First-principles data

compound & symmetry & system & method & remark & result & observed \\
\hline
Mn3TiP6Te2O24 & R3 & - & r2SCAN+U & - & mn* parallel to the (001) plane 22 m0; effective electron mass in the c direction 6.2 m0 & - \\
Pr4MgCo & F-43m & - & r2SCAN & - & total magnetization excluding 4f moments 0.00 μB per formula unit & - \\
FeAsP & P21/c & - & r2SCAN & - & ratio of bulk to shear moduli (K/G) 1.15; compressional wave velocity 7.45 km/s; transverse speed of sound 4.73 km/s; average acoustic velocity 5.20 km/s; T_Debye 646 K; theoretical minimum κL 1.6 W/mK & - \\
RbCuNpS3 & Cmcm & - & r2SCAN & - & cell volume per atom 25.0 Å^3/atom & volume = 24.26 Å³/atom (100 K, diffraction) \\
Y2Cu3Sn6 & I4mm & - & r2SCAN & - & ΔEf -0.34 eV/atom & - \\
Ni3B2 & Immm & -1% uniaxial strain along [001] & PET-OMat-S (machine-learned potential) & - & cell volume per atom 8.5 Å^3/atom & - \\
hcp aluminium & P6_3/mmc & dilute solid solution of tin & r2SCAN & it replaces Al & solution energy E_sol (elemental solute reference) 1.12 eV; ΔV 11.6 Å³ per solute atom; maximum binding energy between the solute and a neighbouring vacancy 0.26 eV & - \\
C10H18Cl2CoN6 & P-1 & - & HSE06 & - & calculated direct gap Eg^dir 3.92 eV & - \\
BaTl3 & Cmcm & - & r2SCAN & metallic, and in good metals electrons carry most of the heat & ratio of bulk to shear moduli (K/G) 2.34; compressional wave velocity 2.25 km/s; transverse speed of sound 1.17 km/s; average acoustic velocity 1.31 km/s; T_Debye 122 K; theoretical minimum κL 0.25 W/mK & - \\
AgFeO3 & R-3 & - & r2SCAN & - & Curie temp. 618 K; TMF 710 K; TCW 710 K; energy width of the spin-wave spectrum 172 meV & - \\
KCu2Cl4 & Fddd & - & r2SCAN+U+rVV10 & - & spin polarization of the current -100 % & - \\
KNaP3 & Fmmm & - & HSE06 & - & calculated direct gap Eg^dir 1.26 eV; calculated Eg (with SOC) 0.98 eV & - \\
RhPd & I4_1/amd & +1% uniaxial strain along [001] & r2SCAN & - & density of electronic states g(E) within roughly 0.2 eV on either side of the Fermi level 1.671 states/eV per atom; mean carrier speed at the Fermi energy 3.060 10⁵ m/s; energy difference ΔE with respect to the unstrained lattice 0.908 meV atom⁻¹; uniaxial stress (+ tensile, − compressive) 1.946 GPa & - \\
AlH2P3O10·2H2O & P2/c & - & HSE06 & - & calculated direct gap Eg^dir 7.78 eV; calculated Eg (with SOC) 7.78 eV & - \\
PbTaF7 & P2_1/m & - & r2SCAN & - & vibrational free energy at 50 K 50 meV atom⁻¹; vibrational free energy at 100 K 46 meV atom⁻¹; vibrational free energy at 200 K 30 meV atom⁻¹; vibrational free energy at 298 K 5 meV atom⁻¹; vibrational free energy at 600 K -109 meV atom⁻¹; vibrational free energy at 1000 K -318 meV atom⁻¹ & - \\
BiIrSe & P2_13 & - & r2SCAN & - & average electron effective mass 0.36 m0 & - \\